crystal; space group; functional; result; experiment
Sr2NiMoO6; I4/m; r2SCAN+U; "vibrational entropy at 50 K 17 J/(mol K); vibrational entropy at 100 K 61 J/(mol K); vibrational entropy at 200 K 151 J/(mol K); vibrational entropy at 298 K 224 J/(mol K); vibrational entropy at 600 K 377 J/(mol K); vibrational entropy at 1000 K 499 J/(mol K)"; standard entropy 231.3 J/(mol K) (298.15 K, relaxation and adiabatic calorimetry)
Sc3Ru3SiAs2; P-62m; DFT (r2SCAN); "energy above hull (E_hull) 0.0 meV per atom; cohesive energy of the solid 5.74 eV/atom; DOS(EF) 0.26 per eV per atom; γ_band 5.49 mJ/(mol K²); crystal density 7.18 g/cm³"; -